Calculated properties

WZn$_{3}$N$_{4}$ [No. 31]
functional: G0W0 with the Bethe-Salpeter equation (from r²SCAN)
remark: estimated for the indirect exciton, with the direct one at 3.75 eV
calculated optical gap by G0W0 and the Bethe-Salpeter equation: 3.51 eV
experimental value: band gap 4.0 eV (powder, diffuse reflectance)

orthorhombic SnZnN$_{2}$ [No. 33]
functional: G0W0 with the Wannier-Mott model (from r²SCAN)
remark: with the binding by the Wannier-Mott model
calculated optical gap by G0W0 and the Bethe-Salpeter equation: 1.25 eV
energy of the lowest direct exciton by G0W0 and the Bethe-Salpeter equation: 1.25 eV